Simulation summary

crystal, symmetry, case, expt., method, remark, result
CoSnF₈, #2, -, -, r2SCAN+U, -, V/N 13.3 Å^3/atom
HgZnGeS₄, #82, -, -, "an optimally tuned hybrid (PBE-based, with a spin-orbit correction)", -, calculated Eg^dir − Eg (optimally tuned hybrid) 0.02 eV
YCuOSe, #129, -, -, r2SCAN meta-GGA, -, mass per unit volume 6.27 g/cm³; energy above the convex hull of competing phases 13 meV per atom; cohesive energy 5.53 eV per atom
chalcopyrite LiGaTe₂, #122, at 2 GPa, -, DFT (PBEsol), -, C13 34.69 GPa; C33 49.83 GPa; C44 18.07 GPa; isotropic Poisson ratio (VRH) 0.357; longitudinal wave speed cL in a polycrystal 3.299 km s⁻¹; isotropic aggregate VS 1.554 km s⁻¹
MoSTe, #216, -, -, DFT-LDA, -, V/N 21.3 Å^3/atom
LaRh₂Ge₂, #139, -, "a = 4.184, c = 10.541 Å (CeAl2Ga2 type)", r2SCAN meta-GGA, -, mass per unit volume 8.711 g/cm³; average distance from each atom to its closest neighbor 2.624 angstrom; unit-cell edge length a 4.192 angstrom; cell length c 10.63 angstrom; mean distance between the lanthanum site and the 16 closest atoms 3.323 angstrom
OsO₂Cl, #63, -, -, r2SCAN meta-GGA, -, heat of formation -0.88 eV per atom
beta-SeO2, Pmc21, -, -, HSE06 hybrid DFT, -, calculated smallest valence-to-conduction band separation at the same k-point 5.45 eV
BCl₃, #176, -, -, r2SCAN+rVV10, -, shear modulus μ 5 GPa; Young's modulus 13 GPa
ScNiAs, #189, -, -, r2SCAN meta-GGA, -, mass per unit volume 6.51 g/cm³; energy above the convex hull of competing phases 39 meV per atom; cohesive energy 4.90 eV per atom; electronic DOS g(EF) 0.27 per eV per atom
"InP with Be impurities at 10^18.35 cm⁻³, grown at 1000 °C under conditions corresponding to 0.7 on a scale from anion-poor (0) to anion-rich (1)", -, -, -, r2SCAN, "in holes, at the solubility limit", log10 doping limit (cm⁻³) 18.54
rock-salt CsBr, Fm-3m, -, -, DFT-LDA, -, V/N 44.1 Å^3/atom
cubic BAs, #216, -, "Poisson's ratio = 0.22 (cubic), microindentation hardness = 19 GPa, Debye temperature = 800 K (zincblende)", DFT (PBEsol), -, isotropic Poisson ratio (VRH) 0.146; empirically estimated Vickers hardness 19.48 GPa; longitudinal wave speed cL in a polycrystal 7.700 km s⁻¹; isotropic aggregate VS 4.957 km s⁻¹; Debye temperature derived from elastic moduli 679.6 K
SrZn₂P₂, #164, -, -, r2SCAN meta-GGA, -, mass per unit volume 4.55 g/cm³; cohesive energy 3.14 eV per atom
CaHfPt₂As₂, #194, -, -, r2SCAN with the coupling to phonons, -, electronic heat capacity coefficient γel (r2SCAN functional) 7.52 mJ/(mol K²)
K₃NaTe₂O₆, #147, -1.2% biaxial strain in the (0001) plane, -, HSE06 hybrid DFT, -, calculated Eg 4.78 eV
ZrTiSi₄, #22, -, -, DFT (PBEsol), -, total EPC strength λ 0.324; electronic mean free path at T = 300 K 10.77 nm
NaMnO₂, #11, -, -, r2SCAN+U+rVV10, -, magnetic moment per atom 0.00 μ_B/atom
Mn₃Ru, #63, -, -, r2SCAN meta-GGA, -, mass per unit volume 7.95 g/cm³; energy above the convex hull of competing phases 19 meV per atom; cohesive energy 4.13 eV per atom; electronic DOS g(EF) 0.62 per eV per atom
β-ZrNBr, -, -, -, r2SCAN+D4, -, electron effective mass 0.81 m₀
Na₂OsBr₆, #225, -, -, DFT-LDA, -, mean density of states in a window of roughly ±0.2 eV centred on EF 0.697 states/eV per atom; spin polarization P close to the Fermi level -12.21 %; highest spin magnetic moment among all atomic sites 0.693 μ_B
Pr₂O₃, #167, -, Pr2O3 (phase not stated): density = 7.07 g/cm³ (293 K), r2SCAN meta-GGA, -, mass per unit volume 6.39 g/cm³; energy above the convex hull of competing phases 48 meV per atom
BaSiF₆, #166, -, -, PET-OMAD-S (machine-learned potential), -, shear modulus (VRH average) 26.40 GPa; polycrystalline Young's modulus (Hill) 68.55 GPa; C11 96.70 GPa; C12 38.10 GPa; C13 28.97 GPa; C33 126.5 GPa
Cs₃CdCl₅, #140, -, -, "r2SCAN+U, scaled to measurement", -, photoluminescence (PL) emission energy of divalent manganese from r2SCAN with a Hubbard U correction 2.32 eV
CuAg3Br4, Pm-3m, -, -, PET-OMAD-S (machine-learned potential), -, V/N 21.9 Å^3/atom
MgThSnBr8, I-4, -, -, HSE06 hybrid DFT, -, calculated smallest valence-to-conduction band separation at the same k-point 4.15 eV
LiBeSi, #129, -, -, DFT (PBE), -, mass per unit volume 1.80 g/cm³; energy above the convex hull of competing phases 109 meV per atom; cohesive energy 3.33 eV per atom; electronic DOS g(EF) 0.26 per eV per atom
Li2PtPb, R3m, -, -, r2SCAN meta-GGA, -, V/N 16.5 Å^3/atom
Ba₂CuUO₆, #87, -, -, r2SCAN+rVV10, -, compression modulus 113 GPa
Na₂Tl, #164, -, Na2Tl (C2221): volume = 30.14 Å³/atom (diffraction), r2SCAN meta-GGA, -, V/N 31.3 Å^3/atom
BaOs₄Bi₁₂, #204, -, -, r2SCAN meta-GGA, -, mass per unit volume 12.06 g/cm³; energy above the convex hull of competing phases 259 meV per atom; cohesive energy 3.52 eV per atom; electronic DOS g(EF) 0.85 per eV per atom
RbAlGe₂O₆, #12, -, -, r2SCAN meta-GGA, -, magnetic moment per atom 0.00 μ_B/atom